Calculated properties

* LaAgO2 [R-3m, #166]: hybrid DFT (HSE06) calculated band-gap energy 4.23 eV
* LaCu2Zn4 [I4/mmm, #139]: DFT (r2SCAN) calculated band-gap energy 0.00 eV
* columbite-type MgNb2O6: r2SCAN0 calculated band-gap energy 6.41 eV; vs experiment: optical gap = 4.2 eV (single crystal, 15 K, optical absorption edge)
* (100) Au8Zn2Sn surface [C2/m, #12], 14.1 Å thick layer: hybrid DFT (HSE06) calculated band-gap energy 0.00 eV
* In3Te2 [R-3m], at 2 GPa: DFT (r2SCAN) calculated band-gap energy 0.00 eV
* W2IrPt [Pmm2, #25]: hybrid DFT (HSE06) calculated band-gap energy 0.00 eV
* SiSn [P63mc]: DFT (LDA) calculated band-gap energy 0.51 eV
* K2MnGeTe4 [I-42m]: hybrid DFT (HSE06) calculated band-gap energy 1.21 eV
* Sr5Zn2Ga [I4/mcm, #140]: DFT (r2SCAN) calculated band-gap energy 0.00 eV
* Rb2YbNb2O7 [I4/mmm]: hybrid DFT (HSE06) calculated band-gap energy 0.15 eV
* Mg3TiRh4 [P4/mmm, #123], uniaxial strain ε = +3.6% along [001]: DFT (r2SCAN) calculated band-gap energy 0.00 eV
* Y2CS [R3m, #160]: hybrid DFT (HSE06) calculated band-gap energy 1.07 eV
* Zn2SeTe [R3m, #160]: hybrid DFT (HSE06) calculated band-gap energy 1.48 eV; vs experiment: ZnSe0.5Te0.5 (alloy, F-43m): band gap = 2.12 eV
* V4MoSe10 [R3m, #160]: r2SCAN+rVV10 calculated band-gap energy 0.11 eV
* alpha-ZnP2 [P4_32_12, #96], applied [001]–[100] shear of +3%: r2SCAN+D3(BJ) calculated band-gap energy 1.62 eV; vs experiment: unstrained ZnP2 (P41212): band gap = 2.18 eV (single crystal, 293 K)
* Rb3Hf3Ge3TaO16 [R3m, #160]: r2SCANh calculated band-gap energy 5.35 eV
* Pd3Se4 [R-3m, #166]: hybrid DFT (HSE06) calculated band-gap energy 0.00 eV
* La3YCu2O8 [P4mm, #99]: r2SCAN+U calculated band-gap energy 0.71 eV
* NiO(OH) [Cm]: r2SCAN+U calculated band-gap energy 0.10 eV; vs experiment: NiO(OH) (phase not stated): optical gap = 1.75 eV (approximate, n-type, charged electrode material, optical absorption)
* Sc2InYN4 [R3m, #160]: evGW0@r2SCAN calculated band-gap energy 1.67 eV
* beta-Si3N4 [P6_3/m, #176]: hybrid DFT (HSE06) calculated band-gap energy 5.77 eV; vs experiment: Si3N4 (amorphous): band gap = 5.0 eV (298 K)
* BiAlS [C2/m, #12]: hybrid DFT (HSE06) calculated band-gap energy 0.00 eV
* CrFe2Pd6 [Fmmm, #69]: DFT (r2SCAN) calculated band-gap energy 0.00 eV
* Ba2AgAl3Ge4 [P-4m2, #115]: DFT (r2SCAN) calculated band-gap energy 0.00 eV
* Hf3Sn2O10 [R-3m, #166]: hybrid DFT (HSE06) calculated band-gap energy 4.01 eV
* C12H4N2O2 [P-1, #2]: HSE06+D3 calculated band-gap energy 1.17 eV
* BaZnOS [Cmcm, #63], single point on the r2SCAN geometry: LC-ωPBE calculated band-gap energy 8.36 eV; vs experiment: optical gap = 3.9 eV (give or take 0.3, at an unstated temperature, by diffuse-reflectance spectroscopy)
* AgCuHgGeS4 [I-4, #82]: hybrid DFT (HSE06) calculated band-gap energy 1.07 eV
* Ca3Ag2Si4O14 [C2/c]: hybrid DFT (HSE06) calculated band-gap energy 2.49 eV
* NdP3O9 [C222_1, #20]: GW (G0W0@r2SCAN) (remark: 4f levels left out) calculated band-gap energy 9.08 eV
* B1 CaTe: r2SCAN+rVV10 calculated band-gap energy 1.88 eV; vs experiment: optical gap = 4.1 eV
* MgHg3ZnTe5 [R3m, #160], at 1.5 GPa: DFT-PBEsol calculated band-gap energy 0.00 eV